compound & method & unit cell volume [Å³] \\
\hline
GdCrO3 (Pnma, 20 atoms per cell, powder, X-ray diffraction) & experiment & 223.3 \\